Calculated properties

compound & space group & system & theory & remark & result & experiment \\
\hline
Rh4Ga2P & P4/mmm, no. 123 & - & r2SCAN & - & modulus of elasticity in shear 67 GPa; Young's modulus 182 GPa & - \\
Hf3S3Se2Te & P3m1 & +2.25% biaxial strain in the (0001) plane & LDA & - & DOS near EF (about ±0.2 eV) 0.196 states/eV per atom; E_strain 8.558 meV per atom; average of the two in-plane principal stresses (tension taken as positive) 2.902 GPa & - \\
SrLaAgSeS2 & Cmcm, no. 63 & - & r2SCAN+rVV10 & without LO-TO splitting & ω_max(Γ) 260 cm-1 & - \\
Cr2Mn4Zn3C3 & C2/c, no. 15 & - & r2SCAN & - & DOS at the Fermi level 0.25 per eV per atom & - \\
alpha′-Ag3In & Pm-3m, no. 221 & - & r2SCAN & - & volume 18.3 Å^3/atom & volume 17.79 Å³/atom (diffraction) \\
ordered Cs1.5Rb0.5Se & P-4m2, no. 115 & - & PBEsol & - & volume 46.4 Å^3/atom & - \\
C5H5Br3GaN & P21/c, no. 14 & - & PET-MAD-S 1.6+D3(BJ) (machine-learned potential) & - & volume 16.3 Å^3/atom & volume 16.45 Å³/atom (123 K, diffraction) \\
CoNi5Pt2 & I4/mmm, no. 139 & - & r2SCAN & - & bare intraband plasma frequency ħω_p 6.32 eV; lowest principal unscreened plasma frequency 5.72 eV; plasmonic FOM (−Re ε/Im ε) at 633 nm 0.82; total solar absorptance of an opaque surface 26 %; visible transmittance T_vis at a film thickness of 10 nm 21 %; width of the photon-energy range with hyperbolic dispersion 0.00 eV & - \\
Se40Si28Ge19S13 glass & - & - & r2SCAN+rVV10 & a learned potential made the glass; this method failed its lab check; its conductivities tend to be low & Allen–Feldman (AF) thermal conductivity at room temperature 0.183 W m-1 K-1; thermal diffusivity at room temperature 0.136 mm²/s & - \\
Sr2MnF6 & P42/mnm & - & r2SCAN+U & - & Curie-Weiss temperature θCW 0.13 K & - \\
CaY2MgO & P4/mmm, no. 123 & - & r2SCAN & - & average QTAIM charge of Ca 1.21 e; average QTAIM charge of Y 0.83 e; average QTAIM charge of Mg -1.28 e; average QTAIM charge of O -1.59 e & - \\
CaPdZnGe2 & I-4m2, no. 119 & - & r2SCAN & - & worst-axis ρ0λ 16.9 ×10⁻¹⁶ Ω m² & - \\
Na3SrEu2Sb3 & Amm2, no. 38 & - & r2SCAN+rVV10 & - & EFG Vzz (Sr) 4.82 ×10²¹ V/m²; Sr-site field-gradient asymmetry parameter 0.22; Sr NQCC (absolute value) 35.6 MHz; max. NQR freq. (Sr) 5.91 MHz; EFG Vzz (Eu) 10.2 ×10²¹ V/m²; Eu-site field-gradient asymmetry parameter 0.05 & - \\
PbTi3O7 & P21/m, no. 11 & -3% [100] uniaxial strain & HSE06 & - & calculated direct gap Eg,dir 3.629 eV & - \\
Ba4SrRu3O12 & P63mc, no. 186 & - & r2SCAN & - & mean Ba Bader volume 23.1 Å^3; mean Sr Bader volume 14.9 Å^3; mean Ru Bader volume 9.9 Å^3; mean O Bader volume 13.2 Å^3 & - \\
Ti5AuSb3 & P63/mcm, no. 193 & - & r2SCAN & - & ε2^inter(0.5 eV) 77; ε2^inter(0.75 eV) 48; ε2^inter(1 eV) 39; ε2^inter(1.25 eV) 27; ε2^inter(1.5 eV) 24; ε2^inter(2 eV) 14 & - \\
glassy Cu40Hf60 & - & - & r2SCAN & a learned potential made the glass; this method failed its lab check & κe + κL at 600 K 8.22 W m-1 K-1 & - \\
Sr3Ir4Ge4 & I-43m, no. 217 & - & r2SCAN & - & Ge NQCC (absolute value) 53.7 MHz; max. NQR freq. (Ge) 8.95 MHz & - \\
Ag2TeSeS2 & Cc, no. 9 & (010) facet, top layer S, then Ag & r2SCAN+rVV10 & - & surface energy γ 0.44 J m⁻² & - \\
Ti2NbNi2 & P4/mbm, no. 127 & - & r2SCAN & - & worst-axis ρ0λ 24.0 ×10⁻¹⁶ Ω m²; transport spin polarization 6 % & - \\
TaPt2 & Immm, no. 71 & under 6 GPa & HSE06 & - & DOS near EF (about ±0.2 eV) 0.403 states/eV per atom; Fermi velocity averaged over the Fermi surface 7.692 10⁵ m/s & - \\
ordered HgBr1.5I0.5 & Cm, no. 8 & under 0.5 GPa & r2SCAN+D3(BJ) & - & lowest zone-center optical phonon frequency (negative if imaginary) 15.38 cm-1 & - \\
ScMn2Pd5 & I4/mmm, no. 139 & - & r2SCAN & metallic, and in good metals electrons carry most of the heat & B/G ratio 2.33; compressional wave velocity 5.01 km/s; S-wave velocity VS 2.62 km/s; Debye-averaged speed of sound 2.93 km/s; T_Debye 351 K; minimum lattice thermal conductivity κ_min 0.93 W m-1 K-1 & - \\
HfZrO4 & Pc & W on Hf's site next to a vacancy of O, an ordered alloy & HSE06 & some electrons of W_Hf–v_O(-4) may be the host's own; some electrons of W_Hf(-3) may be the host's own & binding energy Eb (positive = bound) for W_Hf^3- + V_O^- -> (W_Hf–V_O)^4- 1.54 eV & - \\
TiSn3O8 & Immm, no. 71 & neutral O vacancy, 4g (0, 0.3, 0), oxygen-rich growth & r2SCAN & - & unrelaxed E_form 5.00 eV; variation of the total magnetic moment 0.0 μ_B & - \\
La7Zn & Fm-3m & - & r2SCAN & - & La–La nearest-neighbor distance 3.60 Å; NN La–Zn separation 3.60 Å & - \\
Ba3Au4Bi2 & C2/m, no. 12 & - & r2SCAN+rVV10 & - & reflectivity at 450 nm 40 %; reflectivity at 550 nm 51 %; reflectivity at 633 nm 47 %; reflectivity at 650 nm 46 % & - \\
La2W2O9 & P-1 & F on O's site, site 2i at 0.23 0.82 0.09, in the growth that favours it most & r2SCAN with HSE06 band edges & further charges may be stable & formation energy with the Fermi level at midgap -0.68 eV & - \\
La3Ni2In4 & C2/m & - & r2SCAN & - & worst-axis ρ0λ 62.6 ×10⁻¹⁶ Ω m² & - \\
PtGeTe & P213, no. 198 & - & optB86b-vdW & - & formation energy from the elements -0.44 eV per atom & - \\
LiCrMo2O8 & P-1, no. 2 & - & r2SCAN+U & - & modulus of elasticity in shear 32 GPa; Young's modulus 82 GPa & - \\
Sn2Si2O7 & P-1, no. 2 & - & HSE06 & - & calculated smallest direct gap 4.06 eV; calculated Eg^SOC 4.01 eV; calculated direct band gap with SOC 4.06 eV & - \\